Simulation summary

monoclinic Ir$_{3}$GeB (space group #11) was studied in r2SCAN, where its formation energy equals -0.16 eV per atom.
Within r2SCAN, Ru3Pt2PdNi6 (space group Pmm2) (remark: doubtful: it includes the strain energy of another functional's geometry) is found to have a formation energy of 0.17 eV per atom.
ZrNiSi2 (space group Immm) was studied in r2SCAN, where its formation energy equals -0.74 eV per atom.
Within LDA, cubic Cu$_{2}$NiSn (space group #225) is found to have a formation energy of 0.03 eV per atom. Measurements on Cu2NiSn (alloy, Fm-3m) find a formation enthalpy of -56.39 kJ/mol (298 K, tin solution drop calorimetry).
tetragonal La$_{2}$RuOsP$_{2}$O$_{2}$ (space group #115) was studied in r2SCAN, where its formation energy equals -2.17 eV per atom.
cubic Ru$_{3}$Ge (space group #225) was studied in r2SCAN+rVV10 (remark: doubtful: it includes the strain energy of another functional's geometry), where its formation energy equals 0.14 eV per atom.
Within AM05, hexagonal YPdP (space group #194) is found to have a formation energy of -1.31 eV per atom.
Zr3Pd2Ni2P4 (space group Pm) was studied in r2SCAN, where its formation energy equals -1.08 eV per atom.
CdAt2 (space group R-3m) was studied in optB88-vdW, where its formation energy equals -0.68 eV per atom.
Within r2SCAN, Ca2Pd6Sn (space group C2/m) is found to have a formation energy of -0.63 eV per atom.
rhombohedral RaSrSTe (space group #160) was studied in PBEsol, where its formation energy equals -1.85 eV per atom.
monoclinic Ba$_{5}$Ga$_{4}$ (space group #12) was studied in r2SCAN, where its formation energy equals -0.42 eV per atom.
monoclinic Ca$_{3}$AgBi$_{3}$ (space group #12) was studied in r2SCAN+rVV10, where its formation energy equals -0.74 eV per atom.
cubic MgNiRhIn (space group #216) was studied in r2SCAN, where its formation energy equals -0.38 eV per atom.
Within r2SCAN+U+rVV10, triclinic Na$_{2}$CuMnBr$_{6}$ (space group #1) is found to have a formation energy of -1.18 eV per atom.
monoclinic CoPdH$_{2}$ (space group #12) was studied in r2SCAN, where its formation energy equals 0.03 eV per atom.
Within BEEF-vdW, orthorhombic NbNiSi (space group #62) (remark: doubtful: it includes the strain energy of another functional's geometry) is found to have a formation energy of -0.71 eV per atom.
cubic MnNi$_{7}$ (space group #225) was studied in r2SCAN, where its formation energy equals -0.08 eV per atom.
tetragonal Fe$_{2}$CuCo$_{2}$NiCd$_{2}$ (space group #115) was studied in rev-vdW-DF2 (remark: doubtful: it includes the strain energy of another functional's geometry), where its formation energy equals 0.24 eV per atom.
Ta$_{2}$AlC MAX phase (space group #194) was studied in r2SCAN, where its formation energy equals -0.59 eV per atom.
monoclinic SrZn$_{11}$Ga (space group #12) was studied in r2SCAN, where its formation energy equals -0.13 eV per atom.
Within r2SCAN, Y5Ga2Te (space group I4/mcm) is found to have a formation energy of -0.78 eV per atom.
Within vdW-DF-cx, Na2In2SiS6 (space group Cc) is found to have a formation energy of -0.87 eV per atom.
Within PBEsol, cubic CrFeCoPb (space group #216) is found to have a formation energy of 0.49 eV per atom.